Calculated properties

With DFT-r2SCAN, we obtain for Al₃HfTi₂ [Cmmm] a plasma energy ħω_p of 3.92 eV, a √⟨v_F²⟩ of 4.12 ×10⁵ m/s, a λ × ρ_0 of 14.0 ×10⁻¹⁶ Ω m², a lowest Drude plasma frequency of 3.16 eV, a maximum Drude plasma frequency of 4.35 eV and an electrical resistivity times electron mean free path (ρ·λ) for transport along the best axis of 11.0 ×10⁻¹⁶ Ω m².

Calculations on Si substituting for S in 2H-WS2 [P63/mmc] (1 in 16) with rVV10 yield a substitution energy of 3.65 eV.

Calculations on a TiW₇(211) slab [Im3̄m] (top layer a half-occupied layer of W, then TiW₃) with DFT-r2SCAN yield a workfunction of 4.41 eV.

Calculations on α-O₈V₂Zn₃ with r2SCAN+U yield a ρ of 4.91 g/cm^3 and an energy above the lowest-energy combination of other phases of 0 meV atom⁻¹. In the lab, O8V2Zn3 (Cmce) shows a density of 5000 kg/m³.

Calculations on AlFeRu₂ [Fm3̄m] (biaxially strained by -0.8% in the (110) plane) with DFT-r2SCAN (remark: not the ground state) yield a D(E) averaged from about 0.2 eV below to about 0.2 eV above E_F of 0.677 states/eV per atom, an average electron speed at the Fermi level of 3.568 10⁵ m/s, a spin polarization P close to the Fermi level of 62.30 %, a largest atomic spin magnetic moment of 3.022 Bohr magnetons, an orbital moment of the most magnetic element of 0.063 Bohr magnetons and a strain energy per atom of 2.512 meV atom⁻¹.

With r2SCAN+rVV10, we obtain for a film of orthorhombic Mo₂C (010) on orthorhombic W₂C (010), lattice match 3 an ideal work of separation of 7.61 J m-2, a minimum interfacial distance of 2.10 Å and a work function of Mo₂C minus that of W₂C of -0.325 eV.

With DFT-r2SCAN, we obtain for H₅NaO₆P₂ [Cc] an average volume per atom of 10.2 Å3/atom.

Calculations on SrAl2B28 [P1] with DFT-r2SCAN yield an average volume per atom of 8.1 Å3/atom.

Calculations on cubic Laves phase Ir₂Nd with BEEF-vdW, with its ensemble's spread yield an enthalpy of formation of -0.71 eV per atom. Experiment gives Ir2Nd (Fd-3m) a formation enthalpy of -202.8 kJ/mol, or -0.7006 eV/atom (powder, direct synthesis calorimetry).

With DFT-r2SCAN, we obtain for BeCrEr₃S₇ [P6₃] (600 K) a median speed of heat-carrying phonons along the lowest-κ direction of 1.6 km/s and a median phonon lifetime (heat-carrying modes, minimum-κ direction) of 5.0 ps.

Calculations on IrNi₅Pt₆ [Immm] with DFT-r2SCAN yield an enthalpy of formation of -0.08 eV per atom.

Calculations on Li₄MnO₄ [P1̄] with r2SCAN+U yield an effective density of states in the valence band at 300 K of 7.9e+19 cm^-3, an energy separation to the next valence band of the same spin of 0.20 eV and a depth of the opposite-spin valence-band top below the VBM of 0.52 eV.

With DFT-r2SCAN, we obtain for MoRhZr₂ [Fm3̄m] a volume-specific absorption cross-section σ_abs/V of a small sphere in H₂O (400–700 nm) of 10 μm²/μm³ and a volume-specific absorption cross-section σ_abs/V of a small sphere in H₂O (700–1350 nm) of 3.9 μm²/μm³.

Calculations on the 119Sn Mössbauer spectrum of Ga₉InSn₂ [P4/mmm] with DFT-r2SCAN yield a chemical isomer shift of tin relative to SnO₂ or CaSnO₃ of 2.64 mm/s, a tin quadrupole splitting Δ of -0.11 mm/s, a zz component of the Sn electric-field-gradient tensor in its principal axis system of 1.31 ×10²¹ V/m² and a η_Q(Sn) of 0.00.

Calculations on Ga₂Zn₄Zr₃ [C2/m] with DFT-r2SCAN yield an elastic constant C46 of 4.3 GPa.

With r2SCAN with HSE06 band edges, we obtain for Ru incorporated on the Ga sublattice in hexagonal GaN (remark: further charges may be stable) a 0–0 transition energy for hole capture starting from charge state 0 of 2.34 eV, a reorganisation energy λ for hole capture by a centre of charge 0 of 0.55 eV, an average phonon energy ⟨ħω⟩ for hole trapping at a defect of charge 0 of 71 meV, a S (Huang–Rhys, lower bound) for h⁺ capture at q = 0 of 7.7, a classical barrier ΔE_b for non-radiative hole capture in the 0 charge state of 1.47 eV and a vertical emission energy for radiative hole capture by the 0 state of 1.79 eV.

With DFT-r2SCAN, we obtain for CdLi₂Pb [Fm3̄m] a number of electrons in occupied 4d states per Cd atom of 10, a centroid of the occupied Cd 4d PDOS (E_F = 0) of -9.20 eV, a number of electrons in occupied 6s states per Pb atom of 1.7, a centroid of the occupied Pb 6s PDOS (E_F = 0) of -8.72 eV, a number of electrons in occupied 6p states per Pb atom of 3.8 and a centroid of the occupied Pb 6p PDOS (E_F = 0) of -2.12 eV.

With DFT-r2SCAN, we obtain for kingstonite (Rh₃S₄) [C2/m] (remark: metallic, and in good metals electrons carry most of the heat) a Pugh ratio (K/G) of 1.97, a longitudinal sound velocity of 6.41 km/s, a transverse elastic wave velocity v_t of 3.53 km/s, an average sound speed v_avg of 3.93 km/s, a θ_D of 464 K and a theoretical minimum κ_L of 1.2 W/m-K.

With DFT-r2SCAN, we obtain for Au₂Ga₂HfLa [P6̄m2] a mean ε2 over 800–2500 nm (interband only, no Drude term) of 25.

With DFT-r2SCAN, we obtain for Al₃Zr₅ [I4/mcm] a compression modulus of 107 GPa.

Calculations on a neutral vacancy on the Ca sublattice in CaO₄Sc₂ [Pnma] (Ca-rich) with DFT-r2SCAN yield an energy of formation of 8.82 eV.

Calculations on HfNTi₄ [C2/c] (biaxially strained by +1.2% in the (010) plane) with PET-MAD-S 1.6 (machine-learned potential) yield a strain energy per atom of 3.170 meV atom⁻¹ and a mean in-plane stress σ_∥ (positive = tensile) of 2.645 GPa.

With HSE06 + SOC, we obtain for AgZn2GaSe4 [Pm] a Seebeck coefficient along the most conductive principal axis at 300 K without doping of -215 μV K⁻¹, a Seebeck coefficient along the most conductive principal axis at 600 K without doping of -140 μV K⁻¹, a Seebeck coefficient along the most conductive principal axis at 900 K without doping of -110 μV K⁻¹, a S (undoped, second-best conducting axis, 300 K) of -800 μV K⁻¹, a S (undoped, second-best conducting axis, 600 K) of -434 μV K⁻¹ and a S (undoped, second-best conducting axis, 900 K) of -311 μV K⁻¹.

With r2SCAN+rVV10, we obtain for RhS₆Te₂ [C2/m] a reflectance at 450 nm of 41 %, a reflectance at 550 nm of 38 %, a reflectance at 633 nm of 37 % and a reflectance at 650 nm of 36 %.